Simulation summary

beryllium-doped GaSb with a dopant concentration of 10^18.85 cm⁻³, grown at 700 °C and anion share 1 by VASP (PBEsol) -> log10 of the p-type carrier density in 1/cm³ 19.26, thermal ionisation energy of the acceptor 0.0100 eV, solute supersaturation Δμ -0.712 eV
3R-WS2 (R3m, rhombohedral), isolated sheet, N = 3 layers by PBE+D3(BJ) -> energy of cleavage 0.58 J/m^2
B1 C2 Li1 (Amm2, orthorhombic) by r²SCAN+rVV10 -> mass per unit volume 2.12 g/cm³, E_coh 6.13 eV atom⁻¹, electronic density of states at the Fermi level N(E_F) 0.029 per eV per atom
matlockite-type PbBrF by r²SCAN+rVV10 -> static dielectric constant ε_0 40.3
Na3WN3 (Cmc21) by r2SCAN meta-GGA -> mean atomic volume 15.4 A^3/atom [expt.: Na3WN3 (Cc): volume 15.37 Å³/atom (293 K, diffraction)]
In2 P3 S12 Sc1 (I-4, tetragonal) by r²SCAN+rVV10 -> mass per unit volume 2.89 g/cm³, signed distance to the hull of all other phases (positive above) 59 meV per atom, E_coh 3.80 eV atom⁻¹
Ag2 Na1 S4 Ta1 (Fmm2, orthorhombic) by r²SCAN+rVV10 -> E_form -0.80 eV atom⁻¹
Li1 Sb2 Y1 (P4/nmm, tetragonal), treated as non-magnetic by r2SCAN meta-GGA -> mass per unit volume 5.75 g/cm³, E_coh 3.63 eV atom⁻¹, electronic density of states at the Fermi level N(E_F) 0.24 per eV per atom
I2 Ru1 Y2 (P-3m1, trigonal) by r²SCAN+rVV10 -> mean atomic volume 30.5 A^3/atom
Fe2 Ge1 S4 (P-42m, tetragonal) by r2SCAN meta-GGA -> E_form -0.50 eV atom⁻¹
ordered Zr0.5Hf0.5O2 (Pnc2, orthorhombic) by r2SCAN meta-GGA -> E_form -3.75 eV atom⁻¹
B1 Ca1 N1 (C2/m, monoclinic) by r2SCAN meta-GGA -> mean atomic volume 13.6 A^3/atom
F4 Sc1 Tl1 (C2/c, monoclinic) by r²SCAN+rVV10 -> mass per unit volume 5.71 g/cm³, signed distance to the hull of all other phases (positive above) 3 meV per atom, E_coh 5.21 eV atom⁻¹
NaMgAs (P4/nmm) by PET-OMAD-S (machine-learned potential) -> K_0 32 GPa
Ag1 Ba1 O1 S1 (C2/m, monoclinic) by HSE06 hybrid DFT -> E_form -1.32 eV atom⁻¹
Ag3 K1 S2 (P-3m1, trigonal), element: K by r²SCAN, harmonic -> r2SCAN frequency of the lowest optical mode at Γ (negative values denote imaginary frequencies) 47 1/cm, highest optical phonon frequency at the Gamma point calculated with r2SCAN without LO/TO splitting 353 1/cm, softest cell-doubling zone-boundary phonon in r2SCAN (imaginary frequencies given as negative) 24 1/cm, largest imaginary phonon frequency (r2SCAN, given as negative, 0 if none) 0 1/cm, highest phonon frequency calculated with r2SCAN 365 1/cm, mode-averaged phonon frequency ω_avg from the r2SCAN meta-GGA 137 1/cm
AlSb–10% AlAs solid solution with 10^20.1 cm⁻³ Hg doping, grown at 900 °C (anion share 0.75) by VASP (PBEsol) (remark: in holes, at the solubility limit) -> common logarithm of the doping limit per cubic centimetre 19.83
Ag2 Au1 I3 (Cmc2_1, orthorhombic) by r²SCAN+rVV10 -> E_form -0.16 eV atom⁻¹
GaAl2P2As (P3m1), +1% biaxial strain in the (0001) plane by PBEsol+D3(BJ) -> effective mass of electrons 0.32 m0
K2Sn2BiAs (Pmn21) by HSE06 with spin-orbit coupling -> energy gap E_g from the HSE06 hybrid functional with spin–orbit interaction 0.22 eV, valence-band-edge spin splitting calculated with HSE06 181 meV, fraction of the valence-band-edge spin texture along a single axis (HSE06) 100 %, CB-edge spin splitting Δ_c from HSE06 57 meV
N2 Ni1 V1 Zr1 (I4mm, tetragonal) by r2SCAN meta-GGA -> maximum local moment m_max 1.46 Bohr magnetons, saturation magnetic polarisation J_s 0.00 T, abs((N_↑ − N_↓)/(N_↑ + N_↓)) at E_F 0.0 %, energy by which FM order is favored over the best competing order -130 meV per magnetic atom
O8 P2 Sn1 Sr1 (C2/c, monoclinic) by HSE06 hybrid DFT -> E_form -2.47 eV atom⁻¹
TaFeCoSi (F-43m), double counting: fixed, kelvin: 600 by PBEsol+DMFT at 600 K with a fixed double counting -> magnetic-ion share of the DMFT DOS at the gap edge where that share is smaller (0 if gapless or if a wide band sets the gap) 0.0 %
Cu1 Ir1 (P4/mmm, tetragonal) by vdW-DF-cx (remark: without LO-TO splitting) -> highest-frequency Γ mode without LO–TO splitting 251 1/cm
UB2C (R-3m) by DFT (PBE) -> maximum local moment m_max 1.56 Bohr magnetons, saturation magnetic polarisation J_s 0.47 T, abs((N_↑ − N_↓)/(N_↑ + N_↓)) at E_F 31 %, energy by which FM order is favored over the best competing order 48 meV per magnetic atom
Co2 K1 Se2 (I4/mmm, tetragonal) by r²SCAN+rVV10 -> mass per unit volume 5.14 g/cm³, signed distance to the hull of all other phases (positive above) 18 meV per atom, E_coh 3.86 eV atom⁻¹, electronic density of states at the Fermi level N(E_F) 0.43 per eV per atom
Be1 Li2 O2(112) surface (I-42d, tetragonal) by r2SCAN meta-GGA -> E_surf 0.79 J/m^2
Cd1 Pb1 S2 (P4/mmm, tetragonal), at p = 2 GPa by DFT-LDA -> softest optical mode frequency at q = 0 (negative if unstable) 45.39 1/cm
SnZnSe2 (P-4m2) by DFT-LDA (remark: doubtful: the cell is unstable against strain in DFT) -> elastic stiffness coefficient c11 55.47 GPa, elastic stiffness coefficient c12 29.39 GPa, elastic stiffness coefficient c13 49.23 GPa, elastic stiffness coefficient c33 85.32 GPa, elastic stiffness coefficient c44 -79.81 GPa
BaMn2ThO6 (P4/mmm) by r2SCAN meta-GGA -> mass per unit volume 7.87 g/cm³, signed distance to the hull of all other phases (positive above) 81 meV per atom, E_coh 6.02 eV atom⁻¹, electronic density of states at the Fermi level N(E_F) 0.09 per eV per atom
ScTiTaO6 (C2/m) by DFT (PBEsol) -> mass per unit volume 6.05 g/cm³
LiBeSi2P (P3m1), temperature: 300, carriers: holes, doping: 19 by AMSET in r²SCAN -> Seebeck coefficient calculated with AMSET at 300 K and a hole concentration of 10¹⁹ cm⁻³ 272 uV/K